When Ca4ScAg5 (space group P4/mmm, #123) is calculated with r²SCAN, the permittivity at 633 nm (ε1) is -8.8 and the permittivity at 633 nm (ε2) is 8.4. We ran r²SCAN on Ti2Ni2Cu3 (space group C2/m, #12) and found that its field gradient Vzz (Ti) is 2.04 ×10²¹ V/m², its field gradient's asymmetry (Ti) is 0.13, its quadrupole coupling size (Ti) is 12.2 MHz, its highest NQR line (Ti) is 2.61 MHz, its field gradient Vzz (Ni) is 2.67 ×10²¹ V/m² and its field gradient's asymmetry (Ni) is 0.99. We ran r2SCAN shifted to the HSE06 gap on Li4DyEr3S8 (space group R-3m, #166) and found that its refractive index at long wavelengths is 2.32, its electronic permittivity is 5.40, its refractive index at 589 nm is 2.44, its birefringence at long wavelengths is 0.096, its birefringence at 589 nm is 0.118 and its Abbe number is 15. We ran r2SCAN+U on ZnCoGeO4 (space group P4122) (at 600 K) and found that its frequency below which heat is carried (50%) is 64 cm-1 and its frequency below which heat is carried (90%) is 126 cm-1. We ran r2SCAN with HSE06 band edges on Ir2Si on top of Si(100), with Te segregated at the interface (remark: this method failed its lab check) and found that its electron barrier is 0.36 eV and its hole barrier is 0.76 eV. When 9R copper is calculated with HSE12, the volume is 12.0 Å³/atom. As measured, Cu (Fm-3m) has a volume of 11.81 Å³/atom (diffraction). We ran PET-OMAD-S (machine-learned potential) on PbGe3 (space group I-42d, #122) and found that its lowest optical phonon at the zone centre (negative if imaginary) is 36.29 cm⁻¹. We ran r²SCAN on RbPdF4 (space group C2/c) and found that its field gradient Vzz (Rb) is -2.19 ×10²¹ V/m², its field gradient's asymmetry (Rb) is 0.17, its quadrupole coupling size (Rb) is 7.08 MHz and its highest NQR line (Rb) is 3.56 MHz. We ran LDA on Hf2SnN (space group R-3m, #166) and found that its calculated band gap is 0.00 eV. We ran r²SCAN on Zr2V3Ni (space group P63/mmc, #194) and found that its spin polarisation of the current, negative for the minority spin is 0.00 %, its lowest plasma frequency of any direction is 2.11 eV, its highest plasma frequency of any direction is 3.12 eV, its resistivity times mean free path is 18.9 10⁻¹⁶ Ω m², its resistivity times mean free path, along the best axis is 12.5 10⁻¹⁶ Ω m² and its resistivity times mean free path, along the worst axis is 25.5 10⁻¹⁶ Ω m². When YAg2Al2 (space group P4/nmm, #129) is calculated with r²SCAN, the interband ε2 (3 eV) is 10 and the interband ε2 (5 eV) is 6.3. When spinel-type Fe2AlO4 is calculated with r²SCAN, the net moment is 1.29 μB/atom.